At the r²SCAN level, Cu12GeZn3 (P4/mmm) shows a shear modulus of 51.0 GPa, an elastic modulus (E) of 137 GPa, a Poisson's ratio ν of 0.35, a mass density of 8.91 g cm⁻³, a hydrostatic bulk modulus of 148 GPa and a universal anisotropy index (5G_V/G_R + K_V/K_R − 6) of 1.9.

At the r2SCAN+rVV10 level, alpha-O2Pt (P-3m1) shows a shear modulus of 66.0 GPa, an elastic modulus (E) of 162 GPa, a Poisson's ratio ν of 0.23, a mass density of 11.1 g cm⁻³, a hydrostatic bulk modulus of 56.2 GPa and a universal anisotropy index (5G_V/G_R + K_V/K_R − 6) of 7.3. Experiment gives it a density of 10.2 g/cm³. Experiment gives O2Pt (Pa-3) a bulk modulus of 314 GPa.

At the r2SCAN+rVV10 level, Pb2PoTe (I41/amd) shows a shear modulus of 26 GPa and an elastic modulus (E) of 65 GPa.

According to r²SCAN, Mn2PdTe4 (C2/m) has a shear modulus of 18.9 GPa, an elastic modulus (E) of 51.0 GPa, a Poisson's ratio ν of 0.35, a mass density of 7.01 g cm⁻³, a hydrostatic bulk modulus of 55.0 GPa and a universal anisotropy index (5G_V/G_R + K_V/K_R − 6) of 0.58.

At the r²SCAN level, La3Rh4Ga2Si2 (Immm) shows a shear modulus of 39.5 GPa, an elastic modulus (E) of 106 GPa, a Poisson's ratio ν of 0.34, a mass density of 7.68 g cm⁻³ and a hydrostatic bulk modulus of 112 GPa.

At the r²SCAN level, K2PtC2 (P-3m1) shows a shear modulus of 19.7 GPa, an elastic modulus (E) of 51.4 GPa, a Poisson's ratio ν of 0.30, a mass density of 4.16 g cm⁻³, a hydrostatic bulk modulus of 29.6 GPa and a universal anisotropy index (5G_V/G_R + K_V/K_R − 6) of 15.

According to r2SCAN+rVV10, InS2Sb (R-3m) has a shear modulus of 19.0 GPa, an elastic modulus (E) of 52.1 GPa, a Poisson's ratio ν of 0.37, a mass density of 5.08 g cm⁻³, a hydrostatic bulk modulus of 63.0 GPa and a universal anisotropy index (5G_V/G_R + K_V/K_R − 6) of 8.1.

According to r²SCAN, ScMg3 (P4/mmm) has a shear modulus of 23.3 GPa, an elastic modulus (E) of 59.4 GPa, a Poisson's ratio ν of 0.27, a mass density of 2.13 g cm⁻³, a hydrostatic bulk modulus of 43.7 GPa and a universal anisotropy index (5G_V/G_R + K_V/K_R − 6) of 5.1.

According to r²SCAN, NbV2C2 (R-3m) has a shear modulus of 132 GPa and an elastic modulus (E) of 335 GPa.

According to r²SCAN, CaRu2Zn2C (P4/mmm) has a shear modulus of 70.1 GPa, an elastic modulus (E) of 181 GPa, a Poisson's ratio ν of 0.29, a mass density of 6.99 g cm⁻³, a hydrostatic bulk modulus of 137 GPa and a universal anisotropy index (5G_V/G_R + K_V/K_R − 6) of 0.82.

At the r²SCAN level, Ag2Al7La3 (R-3m) shows a shear modulus of 50.7 GPa, an elastic modulus (E) of 125 GPa, a Poisson's ratio ν of 0.24, a mass density of 5.38 g cm⁻³, a hydrostatic bulk modulus of 79.4 GPa and a universal anisotropy index (5G_V/G_R + K_V/K_R − 6) of 0.10.

At the r²SCAN level, Ga6Cr4Se15 (Cm) shows a shear modulus of 25.4 GPa, an elastic modulus (E) of 64.3 GPa, a Poisson's ratio ν of 0.27, a mass density of 5.09 g cm⁻³, a hydrostatic bulk modulus of 45.1 GPa and a universal anisotropy index (5G_V/G_R + K_V/K_R − 6) of 0.32.

According to r²SCAN, CSiTi2 (P63/mmc) has a shear modulus of 129 GPa and an elastic modulus (E) of 311 GPa.

At the r²SCAN level, In3O7V (Cmcm) shows a shear modulus of 68.8 GPa, an elastic modulus (E) of 182 GPa, a Poisson's ratio ν of 0.32, a mass density of 6.40 g cm⁻³, a hydrostatic bulk modulus of 158 GPa and a universal anisotropy index (5G_V/G_R + K_V/K_R − 6) of 2.1.

At the r²SCAN level, Ca12Cu6In (Im-3) shows a shear modulus of 12.7 GPa, an elastic modulus (E) of 33.1 GPa, a Poisson's ratio ν of 0.30, a mass density of 2.99 g cm⁻³, a hydrostatic bulk modulus of 28.2 GPa and a universal anisotropy index (5G_V/G_R + K_V/K_R − 6) of 0.02.

At the r²SCAN level, Ni2Pd2Pt (R-3m) shows a shear modulus of 83 GPa and an elastic modulus (E) of 218 GPa.